Computed values

With r2SCAN+rVV10, we obtain for amorphous Al2O3-Lu2O3-SiO2 (molar ratio 79:11.4:9.5) (remark: a learned potential made the glass) a vibrational contribution to the entropy at 300 K of 1.73 k_B per atom and a zero-point energy per atom of 88.2 meV per atom.
Experiment gives BaTi6O13 (P-1) a volume of 11.44 Å³/atom (diffraction). With r²SCAN, we obtain for BaTi6O13 (P-1) a volume V at T = 300 K of 11.65 Å3/atom, a ρ(300 K) of 4.51 g/cm3, a bulk modulus without zero-point or thermal effects of 136 GPa, a bulk modulus (0 K) of 132 GPa, a bulk modulus (300 K) of 128 GPa and a Cp(300 K) of 380 J/(mol K).
Calculations on Au8 Ge3 La3 (C2/m) with r²SCAN yield a convex hull distance ΔE_hull of 38 meV per atom, an atomisation energy per atom of 4.28 eV atom⁻¹, a DOS at EF of 0.37 per eV per atom, an unenhanced Sommerfeld coefficient γ of 12.3 mJ/(mol K²), a density of 12.3 g/cm3 and a DFT+SOC formation energy of -0.668 eV atom⁻¹.
Calculations on Pd8Al21 with Co on 5 of 16 Pd sites with r²SCAN yield a ΔV/V on formation from the elements of -2.80 %, a heat of formation of -0.515 eV/atom and an energy relative to the lowest-energy decomposition products of 0.0061 eV/atom.